In the lab, MgTiO3 (R-3) shows a formation enthalpy of -1572 kJ/mol (powder, 298 K, quoted from thermochemical tables). According to LDA, geikielite (MgTiO3) (R-3) (remark: doubtful: it includes the strain energy of another functional's geometry) has a ΔEf of -3.35 eV/atom.

According to r2SCAN, ThCo4Ni4BeSi4 (I4/mcm, #140) has a ρ of 8.22 g/cm3, a cohesive energy of 5.26 eV/atom and a density of states at the Fermi level of 0.479 per eV per atom.

According to PBE+D3(BJ), a 2D sheet of CdI2-type MgI2 (2 layers thick) has a cleaving energy of 0.22 J/m^2.

At the RPBE level, CuAl2 (P-3m1, #164) (lattice fixed to that of NiAl2) (remark: doubtful) shows an average Fermi velocity of 9.538 10⁵ m/s.

At the r2SCAN+rVV10 level, CsZnCrSe3 (Cmcm) (remark: the magnetic order is undecided) shows a net spin moment of 0.50 μ_B/atom.

At the GW (G0W0@PBEsol) level, GaAl2P2As (P3m1) (+2% biaxial strain in the (0001) plane) shows a theoretical band gap of 1.93 eV.

At the PBEsol, Reuss's bound at 300 K level, SrAs2O6 (P-31m, #162) shows a Reuss-averaged bulk modulus at 300 K (PBEsol) of 107 GPa.

At the PBE level, NaLaAu2Si2 (P-3m1) (remark: metallic, and in good metals electrons carry most of the heat) shows an average sound velocity vm of 1.97 km/s, a highest acoustic velocity v_max over all propagation directions of 4.18 km/s, a speed of the slowest acoustic mode in its slowest direction of 1.29 km/s, a characteristic acoustic impedance of the polycrystalline material of 24.5 MRayl and an amorphous limit of the lattice thermal conductivity at 300 K from the Cahill model of 0.47 W/m-K.

According to r2SCAN, by a search for non-collinear orders, Li2Fe5S8 (P1, #1) has a net magnetisation with non-collinear spins allowed of 4.00 μB per formula unit.

At the GW (G0W0@HSE06) level, ordered InSb0.25As0.75 (P-43m, #215) (start: HSE06) shows a theoretical band gap of 0.22 eV.

According to r2SCAN, Na8Fe2O7 (R-3, #148) has a maximum on-site magnetic moment of 3.54 Bohr magnetons, a saturation magnetisation μ_0M_s of 0.00 T and an energy of the lowest non-ferromagnetic order relative to the ferromagnetic state of -157 meV per magnetic atom.

According to PBEsol+DMFT at 600 K with a fixed double counting, TiCoSi (Pnma, #62) (double counting: fixed, kelvin: 600) has a percentage of magnetic-ion-derived states at the poorer edge of the DMFT gap Eg, reported as 0 if Eg is zero or set by a wide band of 0.0 %.